How well do first-principles methods describe rock-salt NdSe?

### Formation energy
| source | value | notes |
|---|---|---|
| PBE | -1.834 eV/atom | calculated |
| r²SCAN+rVV10 | -2.138 eV/atom | calculated |
| measured | -409.9 kJ/mol, or -2.124 eV/atom | formation enthalpy, single crystal, 298.15 K, derived from atomisation enthalpy, Knudsen effusion mass spectrometry |
| measured | -409.9 kJ/mol, or -2.1242 eV/atom | formation enthalpy, 298 K |
| measured | -86 kcal/mol, or -1.86 eV/atom | formation enthalpy, 298 K |

### Band gap
| source | value | notes |
|---|---|---|
| PBE | 0.00 eV | calculated |
| r2SCAN | 0.00 eV | calculated |
| PBE+U | 0.00 eV | calculated |
| AM05+SOC | 0.00 eV | calculated |
| HSE06 | 0.00 eV | calculated |
| LDA | 0.00 eV | calculated |
| LDA (VWN) | 0.00 eV | calculated |
| measured | 0 eV | NaCl type, metallic, no gap |

### Volume
| source | value | notes |
|---|---|---|
| PBE+U | 26.69 Å³/atom | calculated |
| PET-OMat-S (machine-learned potential) | 26.74 Å³/atom | calculated |
| PBE | 27.45 Å³/atom | calculated |
| r2SCAN | 27.21 Å³/atom | calculated |
| r²SCAN+rVV10 | 26.27 Å³/atom | calculated |
| MACE-MPA-0 (machine-learned potential) | 26.71 Å³/atom | calculated |
| measured | 25.40 Å³/atom | diffraction |
| measured | 24.25 Å³/atom | diffraction |

### Lattice constant a
| source | value | notes |
|---|---|---|
| PBE | 6.033 Å | calculated |
| measured | 5.903 Å | polycrystal, powder X-ray diffraction |
| measured | 5.907 Å | NaCl type |
| measured | 5.789 Å | diffraction |

### Resistivity at 300 K
| source | value | notes |
|---|---|---|
| PBEsol | 24.72 μΩ cm | calculated |
| r2SCAN | 30.73 μΩ cm | calculated |
| measured | 60 μΩ cm | NaCl type |

### Heat capacity at 300 K
| source | value | notes |
|---|---|---|
| PBEsol, quasi-harmonic to first order, at constant pressure, with the electrons' part, if any | 49.8 J/(K mol NdSe) | calculated |
| measured | 11.797 cal/(mol K) | heat capacity, 298 K |